Computed values

With PBEsol, we obtain for the magnesium zinc oxide MgZnO2 (P-4m2) (+2% biaxial strain in the (100) plane, other dimensions held) a calculated direct band gap of 1.755 eV. In the lab, MgZnO2 (alloy, P63mc) shows a band gap of 4.5 eV (film). Calculations on Ga2PAs (Pmn21) (+1% biaxial strain in the (001) plane) with PBE+D3(BJ) yield a cell volume per atom of 22.1 Å^3/atom. Calculations on VP2O7 (Fdd2) with PBE yield a net magnetization of 0.00 Bohr magnetons per atom. Calculations on double perovskite WNiCa2O6 with r²SCAN yield a formation energy of -2.63 eV atom⁻¹. Calculations on MnTeO3 (Cc) (element: Mn) with PBEsol+U+V (U and V by linear response) yield a maximum local magnetic moment (PBEsol+U+V) of 4.18 μB. Calculations on the yttrium hafnium antimonide YHfSb (I4/mmm) with r²SCAN yield a density of 8.62 g/cm^3, an energy relative to the most stable decomposition products of 100 meV atom⁻¹, an E_coh per atom of 5.18 eV atom⁻¹ and a DOS at EF of 0.86 per eV per atom. With HSE06, we obtain for the rubidium bismuth bromide Rb3BiBr6 (R-3) a calculated Eg^dir of 4.45 eV. With r²SCAN, we obtain for B2O3 (P42/mnm) a net magnetization of 0.00 Bohr magnetons per atom.